First-principles data

| Formula | Space group | System | experimental value | Theory | Remark | Result |
|---|---|---|---|---|---|---|
| Ca₃CoRhO₆ | P-1, triclinic | - | - | r2SCAN+U | - | isochoric molar heat capacity at 50 K 30 J/(mol K); isochoric molar heat capacity at 100 K 98 J/(mol K); isochoric molar heat capacity at 200 K 184 J/(mol K); isochoric molar heat capacity at 298 K 223 J/(mol K); isochoric molar heat capacity at 600 K 260 J/(mol K); isochoric molar heat capacity at 1000 K 268 J/(mol K) |
| a-SiYOx (Si:Y = 75:25) | - | - | - | r2SCAN+rVV10 | a learned potential made the glass | vibrational entropy (300 K) 1.91 k_B per atom; energy of zero-point motion 94.6 meV/atom |
| Nb₉Ir | C2/m, monoclinic | - | - | PBEsol+DMFT | - | Sommerfeld constant 21.99 mJ/(mol K²) |
| K₂Ca₃Si₃O₁₀ | C2/c, monoclinic | - | - | r²SCAN | - | isochoric molar heat capacity at 50 K 50 J/(mol K); isochoric molar heat capacity at 100 K 148 J/(mol K); isochoric molar heat capacity at 200 K 265 J/(mol K); isochoric molar heat capacity at 298 K 326 J/(mol K); isochoric molar heat capacity at 600 K 403 J/(mol K); isochoric molar heat capacity at 1000 K 430 J/(mol K) |
| Cd₄Te₃Se | P-43m, cubic | - | - | r2SCAN+rVV10 | - | 50 K vibrational entropy 81.6 J/(mol K); 100 K vibrational entropy 173.6 J/(mol K); 200 K vibrational entropy 296.0 J/(mol K); 298 K vibrational entropy 372.8 J/(mol K); 600 K vibrational entropy 510.4 J/(mol K); 1000 K vibrational entropy 611.2 J/(mol K) |
| Mg₄Cu₃ | P6/mmm, hexagonal | - | - | r²SCAN | - | energy above the convex hull 70 meV/atom; energy of cohesion 2.68 eV per atom; DOS at E_F 0.34 per eV per atom; γ_bare 5.53 mJ/(mol K²); crystal density 4.16 g/cm^3 |
| Ti₄Ni₃Ir | R-3m, rhombohedral | - | - | r²SCAN | - | energy above the convex hull 43 meV/atom; energy of cohesion 5.49 eV per atom; DOS at E_F 1.06 per eV per atom; γ_bare 20.00 mJ/(mol K²); crystal density 8.43 g/cm^3; ΔH_f (incl. SOC) -0.517 eV per atom |
| AcAuGa₆ | P4/mmm, tetragonal | - | - | r²SCAN | - | energy above the convex hull 0.0 meV/atom; energy of cohesion 3.47 eV per atom; DOS at E_F 0.22 per eV per atom; γ_bare 4.16 mJ/(mol K²); crystal density 8.61 g/cm^3; ΔH_f (incl. SOC) -0.474 eV per atom |
| TbAuGe | P63mc | - | - | ab initio molecular dynamics (r2SCAN, at a learned potential's melting point) | - | ΔH_fus (AIMD) 87.9 kJ/mol; relative volume change upon fusion 6.8 %; volume of the solid at the calculated melting point from ab initio molecular dynamics 22.77 Å^3/atom; mass density of the liquid phase from first-principles molecular dynamics at the computed melting point 9.76 g/cm^3; average atomic diffusion coefficient in the melt at the calculated melting point (AIMD) 1.9 10⁻⁵ cm²/s; N(E_F) of the liquid at the calculated T_m (AIMD) 0.49 per eV and atom |
| AuSn | I4/mmm | - | AuSn (NiAs type, P63/mmc): density = 11.6 g/cm³, formation enthalpy = -30.1 kJ/mol (298 K) | r²SCAN | - | energy above the convex hull 93 meV/atom; energy of cohesion 3.38 eV per atom; DOS at E_F 0.45 per eV per atom; γ_bare 2.12 mJ/(mol K²); crystal density 11.16 g/cm^3; ΔH_f (incl. SOC) -0.038 eV per atom |
| Ba₂In₂O₅ (barium indate) | Ima2, orthorhombic | - | volume = 16.97 Å³/atom (diffraction) | r²SCAN | - | 300 K volume 17.24 Å^3/atom; density at 300 K 6.25 g/cm^3; bulk modulus K_0 in the static approximation 103 GPa; volumetric elastic modulus at 0 K 100 GPa; volumetric elastic modulus at 300 K 98 GPa; Cp at 300 K 195.3 J/(mol K) |
| C₄H₅LiO₆ (lithium hydrogen tartrate) | P2₁, monoclinic | - | - | r2SCAN+rVV10 | - | 50 K vibrational entropy 19 J/(mol K); 100 K vibrational entropy 54 J/(mol K); 200 K vibrational entropy 122 J/(mol K); 298 K vibrational entropy 181 J/(mol K); 600 K vibrational entropy 334 J/(mol K); 1000 K vibrational entropy 486 J/(mol K) |
| VNiAs | Pnma | +3% uniaxial strain along [100] | - | PBEsol+DMFT | - | Sommerfeld constant 4.005 mJ/(mol K²) |
| Ca₃HfZr₂N₆ | C2/m, monoclinic | - | - | r²SCAN | - | isochoric molar heat capacity at 50 K 26 J/(mol K); isochoric molar heat capacity at 100 K 90 J/(mol K); isochoric molar heat capacity at 200 K 190 J/(mol K); isochoric molar heat capacity at 298 K 238 J/(mol K); isochoric molar heat capacity at 600 K 281 J/(mol K); isochoric molar heat capacity at 1000 K 293 J/(mol K) |
| Pd2PtAu3 | P-1 | - | - | r²SCAN | - | energy above the convex hull 32 meV/atom; energy of cohesion 4.08 eV per atom; DOS at E_F 0.58 per eV per atom; γ_bare 8.16 mJ/(mol K²); crystal density 17.04 g/cm^3; ΔH_f (incl. SOC) -0.068 eV per atom |
| MgZr3Co2 | P4/mmm | - | - | PBEsol+DMFT | - | Sommerfeld constant 20.430 mJ/(mol K²) |